Crystal & Symmetry & Case & Functional & Remark & Result & measured \\
\hline
cubic HfO₃Sr & Pm3̄m, no. 221 & mobile electrons & HSE06+SOC & - & thermoelectric power at 900 K and a carrier density of 1e+18 cm⁻³ -643 μV K⁻¹; thermoelectric power at 900 K and a carrier density of 1e+19 cm⁻³ -446 μV K⁻¹; thermoelectric power at 900 K and a carrier density of 1e+20 cm⁻³ -256 μV K⁻¹; thermoelectric power at 900 K and a carrier density of 1e+21 cm⁻³ -108 μV K⁻¹ & - \\
MgO₁₁P₄ & Cmce, no. 64 & - & HSE06 hybrid DFT & - & calculated band gap 7.31 eV & - \\
Dy₂HoK₃Se₆ & C2/m, no. 12 & - & r2SCAN+rVV10 & - & cell volume per atom 28.3 Å³ per atom & - \\
CaCr₈O₃₂Sr₇ & P1, no. 1 & - & evGW0 & - & calculated band gap 5.75 eV & - \\
CrGe₂LiO₆ pyroxene & - & - & r2SCAN meta-GGA & - & μ_spin(Cr) 2.37 μ_B & ordered moment = 2.33 μB (for Cr) \\
BaCaO2 & P4/mmm & - & PBEsol+D3(BJ) & doubtful: it includes the strain energy of another functional's geometry & formation energy referenced to the Fm3̄m phases of BaO and CaO 209.9 meV/atom & - \\
Ca₂GaO₆Sb & P2₁/c, no. 14 & - & r2SCAN meta-GGA & - & calculated band gap 3.28 eV & - \\
Br₆S₂Sn₅ & C2/m, no. 12 & - & r2SCAN+rVV10 & - & mean Bader basin volume V_Bader of Sn 24.0 Å3; mean Bader basin volume V_Bader of S 25.3 Å3; mean Bader basin volume V_Bader of Br 35.7 Å3 & - \\